hybrid DFT (HSE06) predicts that orthorhombic perovskite lanthanum chromium oxide has a calculated Eg (direct) of 4.44 eV. Experiment gives it a band gap of 3.21 eV (powder).
hybrid DFT (HSE06) predicts that tetragonal scandium niobate [I-4m2] has a calculated Eg (direct) of 3.74 eV. In the lab, ScNbO4 (monoclinic wolframite-type, P2/c) shows a band gap of 4.8 eV (powder, UV-vis diffuse reflectance).
HSE06+D3 predicts that LiCuO2 [C2/m] has a calculated Eg (direct) of 2.83 eV and a ρ_calc of 4.84 g cm⁻³.
hybrid DFT (HSE06) gives cubic BaSrBiScO₆ [F-43m] a calculated Eg (direct) of 3.68 eV.